Calculated properties

r2SCAN+rVV10 gives cupric tetrafluoroborate in #12 a bulk elastic modulus of 18 GPa. r2SCAN predicts that CaHfPb₂O₆ in #99 (remark: doubtful) has a directional harmonic mean hole mass ⟨1/mh*⟩⁻¹ of 1.714 m0. r2SCAN+rVV10 gives La₃SbTe₃ in #11 a ΔEf of -1.68 eV per atom. r2SCAN predicts that Y3Ir2In4 in P-6 has an Y-site Vzz of 2.54 ×10²¹ V/m² and a ηQ(Y) of 0.17. r2SCAN + spin-orbit coupling gives Ti6CoRh in I4/mmm a local orbital moment on Co for spin quantisation along the c axis of 0.040 μ_B and an orbital moment per Co atom (M ∥ a) of 0.042 μ_B. r2SCAN predicts that CaPd₂GeSi in #129 has an imaginary part of the interband dielectric function at 0.5 eV of 40, an imaginary part of the interband dielectric function at 0.75 eV of 65, an imaginary part of the interband dielectric function at 1 eV of 44, an imaginary part of the interband dielectric function at 1.25 eV of 30, an imaginary part of the interband dielectric function at 1.5 eV of 19 and an imaginary part of the interband dielectric function at 2 eV of 9.5. r2SCAN gives the (102) surface plane of MgCdZn₂O₄ in #121 a surface energy of 1.14 J/m^2. r2SCAN+rVV10 gives LiSr4BiTe3 in P63/mmc a D_calc of 5.07 g/cc, a ΔE vs. competing phases of 9 meV per atom and a cohesive energy of the solid of 3.84 eV per atom. r2SCAN predicts that Mg₂Pd₄CuSb in #166 has a computed electronic band gap of 0.00 eV. r2SCAN gives Hf₂Pd₄In₃ in #164 a first-neighbor distance r(Hf–Pd) of 2.75 Å and a first-neighbor distance r(Pd–In) of 2.76 Å. r2SCAN + spin-orbit coupling gives CaZn(SO₄)₂ in #147 a valence-band spin splitting of 0.00 meV, a linear-in-k valence-band spin-splitting parameter of 0.00 eV Å, a spin-splitting energy ΔE (CB) of 0.00 meV and a spin-splitting strength α in the conduction band of 0.00 eV Å. PBEsol predicts that Sn₃Ge₂Si in #119 has a min. optical phonon freq. at Γ (imag. as negative) of 50.35 1/cm. r2SCAN+U predicts that AgVO(AsO₄) in #15 has a m*_DOS (electrons) of 4.8 m0, a Nc at 300 K of 2.6e+20 cm^-3, a ΔE to next CB (same spin) of 0.00 eV, a hole effective mass mp* of 4.9 m0, a hole DOS effective mass of 6.2 m0 and a Nv at 300 K of 3.8e+20 cm^-3. r2SCAN gives Ca₃Mg₄Ga₄ in #71 an imaginary part of the interband dielectric function at 0.5 eV of 46, an imaginary part of the interband dielectric function at 0.75 eV of 35, an imaginary part of the interband dielectric function at 1 eV of 22, an imaginary part of the interband dielectric function at 1.25 eV of 14, an imaginary part of the interband dielectric function at 1.5 eV of 17 and an imaginary part of the interband dielectric function at 2 eV of 30. r2SCAN+rVV10 gives CaGeTe2 in P4/mmm a mean atomic volume of 29.4 Å³ per atom. PBEsol gives ScFeC₂ in #194 a ΔEf of -0.31 eV per atom. TASK predicts that Ag3GeF7 in Cm has a computed min. direct gap minus Eg (TASK mGGA) of 0.31 eV. Experiment gives Ga4SnS7 (Pc) a band gap of 3.1 eV. evGW0 predicts that Ga₄SnS₇ in #7 (r²SCAN-relaxed geometry) has a computed electronic band gap of 3.93 eV. r2SCAN+U gives the (110) surface plane of groatite (NaCaMn₂(HPO₄)₂(PO₄)) (terminated by O over O and MnH₂O, from the bulk band edges) a surface EA of 2.10 eV. PBEsol+DMFT at 600 K gives Ni2SiO4 in Fd-3m a proportion of states on the magnetic ions at the poorer edge of the DMFT band gap, defined as 0 if the gap is absent or set by a broad band of 56 %. r2SCAN with HSE06's shift gives a-Hf₁₇.₇Zr₁₂.₆Al₃.₇O₆₆ (remark: a learned potential made the glass) a computed E_Tauc of 5.285 eV and a refractive index at a wavelength of 633 nm of 2.104. r2SCAN predicts that the 193Ir Mössbauer resonance in HfIrCu in #63 has an iridium isomer shift referenced to metallic iridium of 1.78 mm/s. r2SCAN predicts that Sr2Pt4As3 in I-4m2 has a DOS at EF of 0.54 per eV per atom. r2SCAN gives URh6In in P4/mmm a U-6d N(EF) per eV per U atom of 0.23, a U-5f N(EF) per eV per U atom of 0.64, a Rh-4d N(EF) per eV per Rh atom of 0.67, an In-5s N(EF) per eV per In atom of 0.079 and an In-5p N(EF) per eV per In atom of 0.17. HSE06 gives cubic pyrochlore scandium digermanate a computed electronic band gap of 5.60 eV. r2SCAN gives Nd₂B₈O₁₅ in #13 a ΔEf of -2.88 eV per atom. r2SCAN+rVV10 predicts that anosovite-type Ta₃N₅(001) on top of orthorhombic InS(100) has a W_sep of 0.873 J/m^2, a shortest interatomic distance across the interface of 2.46 Å and an interfacial dipole energy of -1.61 eV. HSE06 gives YBiRu₂O₇ in #74 a computed smallest direct gap of 1.56 eV. r2SCAN+rVV10 predicts that tetragonal AgInS₂(110) on top of cubic Ge(110) has a W_sep of 1.60 J/m^2, a shortest interatomic distance across the interface of 2.31 Å and a dipole at the interface of 0.26 eV. r2SCAN+rVV10 gives AgSbH₂Cl₈ in #12 an Ag-site Vzz of -1.97 ×10²¹ V/m², a ηQ(Ag) of 0.28, a Sb-site Vzz of -4.24 ×10²¹ V/m², a ηQ(Sb) of 0.17, a magnitude of CQ(Sb) of 55.7 MHz and a position of the highest-frequency peak in the antimony NQR spectrum of 16.6 MHz. HSE06 gives SrNbO₂ in #12 (lattice parameters set to SrVO₂ values) (remark: doubtful: a missing or small moment may come from starting with too little spin, or none) a computed electronic band gap of 0.00 eV. HSE06 predicts that the (100) surface of Sc2Mn2Ga2C in C2/m (8.7 Å film) has a mean density of states in a window of roughly ±0.2 eV centred on EF of 0.376 states/eV per atom, a spin polarisation near the Fermi level of 12.15 % and a maximum atom-resolved spin moment of 3.879 μ_B.